Computed values

CdSiAs2 (space group C222) by r2SCAN meta-GGA => D_calc 5.04 g cm⁻³, formation energy ΔEcp relative to the most competing phases 30 meV per atom, cohesive energy 3.04 eV per atom [experiment: CdSiAs2 (chalcopyrite, I-42d): density = 5.117 g/cm³ (X-ray)]
MgTiRh2 (space group Fm-3m, #225) by linear response in r²SCAN => λep (r2SCAN) 0.06
Ni2NbAl (space group Fm-3m) by r2SCAN meta-GGA => formation enthalpy -0.45 eV per atom
CuHgAlCl6 (space group C2) by r²SCAN+D4 => D_calc 3.50 g cm⁻³
RbBaLuF6 (space group P312, #149) by r2SCAN meta-GGA => D_calc 4.59 g cm⁻³, formation energy ΔEcp relative to the most competing phases 111 meV per atom, cohesive energy 5.30 eV per atom
ordered Ba0.5Ca0.5F4 (space group P2/m, #10) by HSE06 hybrid DFT => calculated E_gap 3.41 eV
MgBNi3 (space group Pm-3m, #221) by DFT-LDA => calculated E_gap 0.00 eV
LiFeS2 (space group I-42d, #122) by r²SCAN+rVV10, averaged at 300 K => average effective mass of holes 1.31 m_0
BiMnO3 (space group Cc) by r²SCAN+U+rVV10 => maximum on-site magnetic moment 3.47 μB, saturation magnetisation μ_0M_s 0.76 T, absolute DOS spin polarization at EF 100 %, energy change from FM to the most stable non-FM ordering 63 meV per magnetic atom [experiment: BiMnO3 (monoclinic distorted perovskite, C2/c): saturation moment per atom = 0.72 μB (ceramic, 5 K, magnetometry); BiMnO3 (monoclinic perovskite, C2): ordered moment = 3.2 μB (for Mn, 20 K, neutron powder diffraction)]
Ag6InSn (space group P4/mmm, #123) by r²SCAN+D3(BJ) (remark: doubtful) => mean density of states in a window of roughly ±0.4 eV centred on EF 0.298 states/eV per atom
Ta3W3Al2 (space group R32, #155) by PET-OMAD-S (machine-learned potential) => lowest optical phonon frequency at Γ (imaginary shown as negative) 88.45 1/cm
TiMo3 (space group P4/mmm) by PET-MAD-S 1.6 (machine-learned potential) => formation enthalpy -0.12 eV per atom
TlSbSiO6 (space group P-31c, #163) by r2SCAN meta-GGA => magnetization M 0.00 μB per atom
L10 NiCu (space group P4/mmm, #123) by MACE-MPA-0 (machine-learned potential) => lowest optical phonon frequency at Γ (imaginary shown as negative) 177.4 1/cm
CaIn2Pb2 (space group Cmmm, #65) by r²SCAN+rVV10 => D_calc 8.27 g cm⁻³, formation energy ΔEcp relative to the most competing phases 50 meV per atom, cohesive energy 3.05 eV per atom, density of states at the Fermi level 0.38 per eV per atom
2H-SiC (10-10) surface (space group P63mc, #186), H-capped slab of thickness 13.4 Å by r2SCAN meta-GGA => calculated min. direct gap 3.372 eV [experiment: bulk SiC (3C, F-43m): smallest direct gap = 6.0 eV (298 K)]